K2LiCeCl6 (space group #14) | r2SCAN+U | electron effective mass for density of states calculations: 30 m₀ | conduction-band effective DOS at 300 K: 4.1e+21 cm^-3 | CB1–CB2 separation within the CBM spin channel: 0.00 eV | energy separation to the opposite-spin conduction band minimum: 0.84 eV | valence-band density-of-states effective mass: 26 m₀ | effective valence band density of states (300 K): 3.4e+21 cm^-3
dimagnesium nickel tetrahydride (Mg2NiH4) (space group #15), holes | HSE06+SOC | thermopower at 300 K for a doping level of 1e+18 cm⁻³: 660 uV/K | thermopower at 300 K for a doping level of 1e+19 cm⁻³: 462 uV/K | thermopower at 300 K for a doping level of 1e+20 cm⁻³: 268 uV/K | thermopower at 300 K for a doping level of 1e+21 cm⁻³: 111 uV/K
In7AlAs8 (space group F-43m), Ce on In's site, site 4a at 0 0 0 | r2SCAN+rVV10 with HSE06 band edges | no-phonon line energy for electron trapping by the defect in charge state +1: 0.52 eV | E_rel (e⁻ capture at q = +1): 0.19 eV | average phonon energy for electron capture in charge state +1: 13 meV | lower bound on the electron–phonon coupling strength (Huang–Rhys S) for electron capture at defect charge +1: 14.5 | classical activation energy for non-radiative electron capture by a centre of charge +1: 0.14 eV | photoluminescence peak energy for radiative recombination of a conduction-band electron with the defect in charge state +1: 0.33 eV
In3AsTe3 (space group #8) | HSE06+SOC | ratio of electrical conductivity to relaxation time at 300 K without doping: 0.00067 ×10¹⁸ per Ω m s | ratio of electrical conductivity to relaxation time at 600 K without doping: 0.078 ×10¹⁸ per Ω m s | ratio of electrical conductivity to relaxation time at 900 K without doping: 0.47 ×10¹⁸ per Ω m s
SrAgCu2F8 (space group #82) | r2SCAN | ρ: 5.08 g/cm^3
Fe7Al (space group #225) | r2SCAN+DMFT at 600 K with a fixed double counting | magnetic-ion contribution to the states at the poorer edge of the DMFT gap (0 if there is no gap or a wide band sets it): 0.00 % | average long-lived magnetic moment of the Fe atoms from DMFT: 1.37 μ_B
MgNi12B5 (space group #71) | r2SCAN | real permittivity ε′ at 633 nm: -5.8 | optical dielectric constant (imaginary part, 633 nm): 21
Sc2Ti2Ge2C (space group #139) | r2SCAN | Bader volume averaged over Sc sites: 12.1 Å3 | Bader volume averaged over Ti sites: 10.1 Å3 | Bader volume averaged over Ge sites: 30.6 Å3 | Bader volume averaged over C sites: 13.3 Å3
V6O5F19 (space group #1) | r2SCAN+U+rVV10 | effective hole mass parallel to a: 9.7 m₀
Rh4Ni5 (space group #139) | r2SCAN | formation energy per atom: 0.0 eV/atom
BaAg5 (space group #191) | r2SCAN | absorption cross section per particle volume (C_abs/V) for a small sphere immersed in water, 400 to 700 nm: 52 μm²/μm³ | absorption cross section per particle volume (C_abs/V) for a small sphere immersed in water, 700 to 1350 nm: 4.3 μm²/μm³
LuInF6 (space group #225) | r2SCAN0 | formation energy per atom: -3.7 eV/atom
ZrC/InAlAs2(001) stack | r2SCAN with HSE06 band edges (remark: this method failed a lab check: a barrier's change between two contacts on one III–V crystal; this method failed a lab check: a barrier's change between two nitrides or other such compounds on Si or Ge) | n-type barrier height: 0.43 eV | p-type barrier height: 0.93 eV
Cs2LiAl3F12 (space group #166) | r2SCAN | formation energy per atom: -3.7 eV/atom
WCo2RuP4 (space group #187) | r2SCAN | width of the photon-energy range with hyperbolic dispersion: 0.00 eV | mean ε2 over 800–2500 nm (interband only, no Drude term): 34
TaCo3 (space group I4/mmm) | r2SCAN | magnetic moment per atom: 0.7 μ_B/atom
Mg2MnGa3 (space group R-3m) | r2SCAN | magnetic moment per atom: 0.0 μ_B/atom
Ga2GeBi (space group #122) | r2SCAN+rVV10 | density of states at the Fermi level with spin-orbit coupling: 0.41 per eV per atom
Zn4TeSe2S (space group I-42m) | r2SCAN | distance to the convex hull: 22 meV/atom | crystal binding energy relative to isolated atoms: 2.81 eV/atom | ρ: 5.17 g/cm^3 | spin-orbit-corrected formation energy per atom: -0.788 eV/atom
Y8C4Bi (space group C2/m) | r2SCAN | ρ: 5.51 g/cm^3
TaO2 (space group I41/a) | HSE06 | calculated E_gap: 1.4 eV [experimental value: TaO2 (P42/mnm): band gap 0.3 eV (film, spectroscopic ellipsometry)]
ZrNb3S6 (space group #182) | r2SCAN | resistivity–mean free path product along the worst axis: 455 ×10⁻¹⁶ Ω m² | spin polarization of the current: 100 %
SiSn (space group #53), Al(Sn) defect, 1-in-16 replacement | r2SCAN | DOS near EF (about ±0.4 eV): 0.088 states/eV per atom
cubic Cr(110)/orthorhombic MgB7(010) junction | r2SCAN+rVV10 | smallest cross-interface atomic separation: 2.42 angstrom | interfacial dipole energy: 1.36 eV
ScNi2Cd (space group #225) | PBEsol+DMFT | max. long-lived d moment (PM state): 0.096 μ_B | largest equal-time local magnetic moment of any d shell: 0.965 μ_B | quasiparticle mass enhancement: 1.266
PtAg4Au (space group #123) | r2SCAN | absorption cross section per particle volume (C_abs/V) for a small sphere immersed in water, 400 to 700 nm: 29 μm²/μm³ | absorption cross section per particle volume (C_abs/V) for a small sphere immersed in water, 700 to 1350 nm: 2.8 μm²/μm³
CaCu9Cd2 (space group #127) | r2SCAN | dNN(Cu–Cu): 2.44 angstrom | distance between the nearest copper and cadmium atoms: 2.66 angstrom | distance between the nearest calcium and copper atoms: 3.08 angstrom
CaIr4Si2 (space group #136) | r2SCAN | principal component of the electric field gradient at the calcium site: 1.88 ×10²¹ V/m² | asymmetry parameter η of the Ca EFG tensor: 0.88 | magnitude of the Ca quadrupole coupling constant: 1.86 MHz | Ca NQR frequency ν_NQR (highest line): 0.364 MHz | principal component of the electric field gradient at the silicon site: 2.61 ×10²¹ V/m² | asymmetry parameter η of the Si EFG tensor: 0.38
MnIr3 (space group Pm-3m), (111) surface, 6.5 Å film | r2SCAN+rVV10 | vacuum work function: 5.1 eV
Au2GaSi2 (space group #12) | r2SCAN | formation energy per atom: -0.1 eV/atom
HgAsP (space group #156) | r2SCAN+rVV10 | highest phonon frequency ω_max: 429 cm⁻¹ | first moment of the normalized phonon density of states: 156 cm⁻¹ | TD derived from the average phonon frequency: 299 K | maximum phonon gap width Δω_max: 155 cm⁻¹ | E_ZPE: 29.0 meV/atom | specific heat capacity at constant volume cV (T = 298 K): 0.226 kJ/(kg K)
CsKCo2Br8 (space group P-1) | r2SCAN+U+rVV10 | max. atomic-sphere spin moment ms: 2.79 μ_B